First-principles data

| Compound | Space group | System | Theory | Result | experimental value |
|---|---|---|---|---|---|
| AcNiPuO6 | P312 | - | r²SCAN+U | enthalpy of formation -2.62 eV per atom | - |
| Hf2Ta2C3 | C2/m | - | r²SCAN | elastic stiffness C46 -5.6 GPa | - |
| theta-Al2O3 | - | (001) plane strained biaxially by +1% | HSE | theoretical minimum direct energy gap 6.688 eV | unstrained Al2O3 (alpha (corundum), R-3c): optical gap = 8.7 eV (optical absorption) |
| W2Ir3B5 | Imm2 | - | r²SCAN | elastic stiffness C44 202 GPa; elastic stiffness C55 170 GPa; elastic stiffness C66 194 GPa | - |